DFT results

| Crystal | Space group | System | Functional | Calculated Eg [eV] | experiment |
|---|---|---|---|---|---|
| Co2AlSi2 | P-3m1 | ε_biax = +0.75% in the (10-10) plane | HSE12s | 0.00 | - |
| V2Pd3 | I4/mmm | (110) face, 3.8 Å thick film | HISS | 0.00 | - |
| Rb2NaAlF6 | P-3m1 | - | mBEEF | 6.87 | - |
| La2TcO6 | P21/c | - | HSE | 1.36 | - |
| AlLa2Y | I-4m2 | - | r²SCAN | 0.00 | - |
| n = 3 Ruddlesden-Popper Ba4Pb3O10 | - | - | SOGGA | 0.00 | - |
| HfPdNiAl | P63mc | (10-10) face, 10.8 Å thick film | r²SCAN | 0.00 | - |
| PtNi5 | P-6m2 | -1.5% biaxial strain in the (0001) plane | HSEsol | 0.00 | - |
| FePd3 | P4/mmm | - | LDA (VWN) | 0.00 | FePd3 (Pm-3m): band gap 0 eV (a metal, no gap) |
| V7W2Mo2 | C2/m | (100) surface, 10.8 Å film | HSE | 0.00 | - |
| LaRhSi2 | P21/m | - | r²SCAN | 0.00 | LaRhSi2 (oC16 (CeNiSi2 type), Cmcm): band gap 0 eV (a metal, no gap) |
| V3Zn2 | I4/mmm | - | r²SCAN | 0.00 | - |
| SrCa8Bi6 | R-3 | - | HSE | 1.21 | - |
| InAsO4 | P21/c | - | r2SCAN+rVV10 | 2.48 | - |
| Mn4Ir2Co4NiPdGa4 | I-42m | - | r²SCAN | 0.00 | - |
| Nb2W2Mo3 | C2/m | (100) surface, 14.9 Å film | DFT-LDA | 0.00 | - |
| Ba3InP3 | Cmce | - | r2SCAN+rVV10 | 0.89 | - |
| La3CoCu | P-1 | - | r²SCAN | 0.00 | - |
| LuScMn2Ru2Si4 | C222 | - | HSE | 0.00 | - |
| Ca2CdZnSe4 | Fmm2 | - | r2SCAN50 | 4.97 | - |
| FrTl2TaO4 | I-42m | - | HISS | 2.17 | - |
| SrCa(O2)2 | C2/m | - | GW (G₀W₀@r2SCAN) | 5.64 | - |
| ZrIrCoAl | F-43m | +1.2% biaxial strain in the (001) plane | r²SCAN | 0.00 | - |
| copper aluminum disulfide (CuAlS2) | P63/mmc | +2.4% [11-20] uniaxial strain, lateral dimensions fixed | LDA (VWN) | 1.26 | unstrained CuAlS2 (I-42d): band gap 3.5 eV (optical absorption and thermoreflectance) |